First-principles data

r²SCAN+rVV10 gives amorphous Si71Al19La10 oxynitride with 36% N (remark: a learned potential made the glass) a material density of 3.261 g/cm^3, a Young's modulus of 128.867 GPa, an average coordination number of the cations of 4.345, an average bond length of 1.848 angstrom and a formation energy per atom of -2.342 eV per atom.

r²SCAN shifted to the HSE06 gap gives Pt<sub>2</sub>In<sub>2</sub>O<sub>7</sub> in #227 a RI (long-wavelength limit) of 2.46, a high-frequency dielectric constant of 6.04, a real part of the complex refractive index at 589 nm of 2.56, an Abbe value of 19, a direct absorption edge (α = 1 μm⁻¹) of 4.11 eV and a calculated absorption onset relative to the band gap of 0.28 eV.

DFT-HSE06 predicts that the (110) surface of Co3CuAl4 in P4/mmm (6.0 Å film) has a density of states N(E) averaged over approximately E<sub>F</sub> ± 0.2 eV of 0.411 states/eV per atom.

DFT-r2SCAN gives VNi<sub>6</sub>Ga in #123 a ρλ product along the least favorable axis of 47.2 ×10⁻¹⁶ Ω m².

DFT-r2SCAN gives alpha-Bi(SeO<sub>3</sub>)Cl a band center of the strongest IR absorption of 705 cm⁻¹, an integrated intensity of the strongest infrared absorption band of 870 km/mol, a summed IR intensity ΣI_IR of 4191 km/mol and a largest ω<sub>LO</sub> among the polar modes of 809 cm⁻¹.

r²SCAN+rVV10 gives Tl<sub>2</sub>Cd<sub>5</sub>Se<sub>8</sub> in #119 a net magnetization of 0.00 μB per atom.

DFT-r2SCAN predicts that Pd<sub>3</sub>AuSn in #15 has an E<sub>f</sub> of -0.36 eV per atom.

DFT-r2SCAN gives LiO<sub>2</sub> in #71 an average volume per atom of 9.0 Å^3/atom. When LiO2 (Fm-3m) is measured, the volume is 8.59 Å³/atom (diffraction).

r²SCAN+rVV10 gives ordered Ba<sub>0.5</sub>Ca<sub>0.5</sub>S in #166 a NN Ca–S separation of 2.91 angstrom and a NN Ba–S separation of 3.13 angstrom.

SCAN predicts that KBa<sub>2</sub>CrMo<sub>2</sub>O<sub>9</sub> in #164 has an average volume per atom of 12.5 Å^3/atom.

SevenNet-l3i5 (machine-learned potential) predicts that BaHg<sub>2</sub> in #74 (with the lattice vectors of BaIn<sub>2</sub>) has a wavenumber of the lowest-lying optical phonon at the Brillouin zone centre (negative if imaginary) of 15.90 cm⁻¹.

DFT-r2SCAN predicts that Y<sub>2</sub>Rh<sub>2</sub>Zn<sub>3</sub> in #12 has a main component V<sub>zz</sub> of the EFG tensor at Y of -5.12 ×10²¹ V/m², an yttrium electric field gradient (EFG) asymmetry parameter of 0.08, a main component V<sub>zz</sub> of the EFG tensor at Rh of 11.5 ×10²¹ V/m² and a rhodium electric field gradient (EFG) asymmetry parameter of 0.83.